Q: What does r²SCAN give for 3R-MoSeS (R3m, rhombohedral)?
A: The band gap's slope at 300 K (by vibrations at a fixed lattice) is -0.18 meV/K, the band gap's zero point shift (by vibrations at a fixed lattice) is -36 meV and the band gap's shift at 300 K (by vibrations at a fixed lattice) is -70 meV.

Q: What does r²SCAN give for half-Heusler TiRhSb (F-43m, cubic)?
A: The band gap's slope at 300 K (by vibrations at a fixed lattice) is -0.18 meV/K, the band gap's zero point shift (by vibrations at a fixed lattice) is -38 meV and the band gap's shift at 300 K (by vibrations at a fixed lattice) is -74 meV.

Q: What does r²SCAN give for InGe2TaO8 (I-4m2)?
A: The band gap's slope at 300 K (by vibrations at a fixed lattice) is -0.79 meV/K, the band gap's zero point shift (by vibrations at a fixed lattice) is -495 meV and the band gap's shift at 300 K (by vibrations at a fixed lattice) is -626 meV.

In the lab, ScN (Fm-3m) shows an electronic permittivity of 8.3 (film, spectroscopic ellipsometry).
Task: estimate the r²SCAN result for rock-salt ScN (Fm-3m, cubic).
Answer: band gap's slope at 300 K 0.24 meV/K, band gap's zero point shift -17 meV, band gap's shift at 300 K 24 meV, band gap's change from 0 to 300 K 41 meV and mean electronic permittivity 10.20

Task: estimate the r²SCAN result for trigonal YOF.
Answer: band gap's slope at 300 K -0.90 meV/K, band gap's zero point shift -734 meV, band gap's shift at 300 K -860 meV, band gap's change from 0 to 300 K -126 meV and mean electronic permittivity 3.20

Q: What does r²SCAN give for NaHg2O2I (P6222, hexagonal)?
A: The band gap's slope at 300 K is -0.71 meV/K, the band gap's zero point shift is -166 meV, the band gap's shift at 300 K is -326 meV, the band gap's change from 0 to 300 K is -160 meV and the mean electronic permittivity is 4.90.

Q: What does r²SCAN give for GeTe (Pnma, orthorhombic)?
A: The band gap's slope at 300 K (by vibrations at a fixed lattice) is 0.02 meV/K, the band gap's zero point shift (by vibrations at a fixed lattice) is -16 meV and the band gap's shift at 300 K (by vibrations at a fixed lattice) is -4 meV.

Task: estimate the r²SCAN result for TiGe2O6 (C2/c, monoclinic).
Answer: band gap's slope at 300 K (by vibrations at a fixed lattice) -1.00 meV/K, band gap's zero point shift (by vibrations at a fixed lattice) -630 meV and band gap's shift at 300 K (by vibrations at a fixed lattice) -814 meV

When ZnGeP2 (I-42d) is measured, the electronic permittivity is 10.07 (chalcopyrite).
Q: What does r²SCAN give for chalcopyrite ZnGeP2 (I-42d, tetragonal)?
A: The band gap's slope at 300 K is -0.30 meV/K, the band gap's zero point shift is -61 meV, the band gap's shift at 300 K is -119 meV, the band gap's change from 0 to 300 K is -58 meV and the mean electronic permittivity is 10.60.

Task: estimate the r²SCAN result for Cd4TeSe3 (P-43m, cubic).
Answer: band gap's slope at 300 K (by vibrations at a fixed lattice) -0.27 meV/K, band gap's zero point shift (by vibrations at a fixed lattice) -45 meV and band gap's shift at 300 K (by vibrations at a fixed lattice) -109 meV

Q: What does r²SCAN give for 1T-ZrS2?
A: The band gap's slope at 300 K (by vibrations at a fixed lattice) is -0.13 meV/K, the band gap's zero point shift (by vibrations at a fixed lattice) is -120 meV and the band gap's shift at 300 K (by vibrations at a fixed lattice) is -128 meV.

Task: estimate the r²SCAN result for MgGeAs2 (I-42d, tetragonal).
Answer: band gap's slope at 300 K (by vibrations at a fixed lattice) -0.37 meV/K, band gap's zero point shift (by vibrations at a fixed lattice) -45 meV and band gap's shift at 300 K (by vibrations at a fixed lattice) -127 meV